Calculated properties

Q: What does sX-LDA give for hexagonal yttrium oxide (P-3m1, No. 164) (+1.8% [0001]/[11-20] shear strain)?
A: The theoretical smallest direct gap is 5.686 eV.
Experimentally, unstrained Y2O3 (Ia-3) has a band gap of 5.5 eV.

Q: What does r2SCAN give for tungsten trioxide (WO₃) (Pbcm, No. 57) (under uniaxial strain of -1.5% in the [100] direction)?
A: The theoretical smallest direct gap is 1.762 eV.
As measured, unstrained WO3 (P21/c) has a smallest direct gap of 3.5 eV (direct optical gap, photoelectrochemical).

Q: What does LAK give for ordered GeSe₀.₅Te₀.₅ (010) (Cm, No. 8) (8.1 Å thick)?
A: The theoretical smallest direct gap is 1.104 eV.

Task: estimate the optPBE-vdW result for ordered MoS₁.₅Te₀.₅ (Pm, No. 6).
Answer: theoretical smallest direct gap 1.330 eV

Task: estimate the HSE03 result for Na2 Se5 (C2/m, No. 12) (+2.25% [001]/[010] shear strain).
Answer: theoretical smallest direct gap 1.410 eV and median energy of the optical transitions 3.197 eV

Task: estimate the GLLB-SC result for ordered Al₀.₅Ga₀.₅N (P3m1, No. 156).
Answer: theoretical smallest direct gap 4.047 eV

Q: What does HSE06 give for half-Heusler TiIrSb (F-43m, No. 216) (under uniaxial strain of +1.2% in the [110] direction)?
A: The theoretical smallest direct gap is 2.480 eV.
In the lab, unstrained TiIrSb (F-43m) shows a smallest direct gap of 2.4 eV (powder, diffuse reflectance).

Q: What does TASK give for RbKLi2Cd2Te4 (C222)?
A: The theoretical smallest direct gap is 2.894 eV.

Q: What does HSE06 give for ordered Cs₀.₂₅K₀.₂₅Na₀.₅CdP (I4mm, No. 107)?
A: The theoretical smallest direct gap is 0.825 eV.

Q: What does r2SCAN give for CaAg2SeTe (P3m1) (on the lattice of SrAg2SeTe)?
A: The theoretical smallest direct gap is 0.772 eV.

Q: What does B3LYP give for Ge6 Hf1 Se8 (R-3, No. 148)?
A: The theoretical smallest direct gap is 2.276 eV.

Task: estimate the LDA result for zinc germanium phosphide (ZnGeP₂) (P-4m2, No. 115) (+1% equibiaxial strain in (001)) (remark: doubtful: the gap is so narrow that the bands may be crossed or inverted).
Answer: theoretical smallest direct gap 0.248 eV
In the lab, unstrained ZnGeP2 (chalcopyrite, I-42d) shows a smallest direct gap of 2.37 eV (298 K).